Na2LuMoO4(PO4) [Ibca], Na-on-Lu antisite defect
functional: r²SCAN with HSE06 band edges
remark: further charges may be stable
zero phonon line (electron capture at charge -1): 3.38 eV
relaxation energy (electron capture at charge -1): 1.23 eV
mean phonon energy (electron capture at charge -1): 79 meV
lower bound on the Huang Rhys factor (electron capture at charge -1): 15.5
classical barrier to nonradiative capture (electron capture at charge -1): 0.95 eV
emission peak if radiative (electron capture at charge -1): 2.16 eV

Ta4VWMn2 [P4/mmm], 1 + 1 superlattice
functional: SevenNet-0 (machine-learned potential)
bulk modulus: 226 GPa

MgYAuCu(110) surface [F-43m], 7.1 Å thin film
functional: DFT-HSE06
remark: doubtful
density of states within about 0.2 eV of the Fermi level: 0.433 states/eV per atom

Sr4CdInSi2 [Pmm2]
functional: MS-B86bl
density of states within about 0.4 eV of the Fermi level: 0.559 states/eV per atom

As2O5 [P6_3/mmc]
functional: HSE06+D3
volume: 17.1 Å³/atom
experiment: As2O5 (P212121): volume 12.07 Å³/atom (diffraction)

BiZnF5 [P2_1/c]
functional: r²SCAN shifted to the HSE06 gap with spin–orbit coupling
refractive index at long wavelengths: 1.67
electronic permittivity: 2.77
refractive index at 589 nm: 1.69
birefringence at long wavelengths: 0.042
birefringence at 589 nm: 0.046
Abbe number: 40

TmBi2O4Br [P4/mmm]
functional: r²SCAN with spin–orbit coupling
undoped Seebeck coefficient with scattering by density of states (900 K): -933 μV/K

BiFe3O6 [Pc]
functional: r²SCAN+U
calculated band gap: 1.73 eV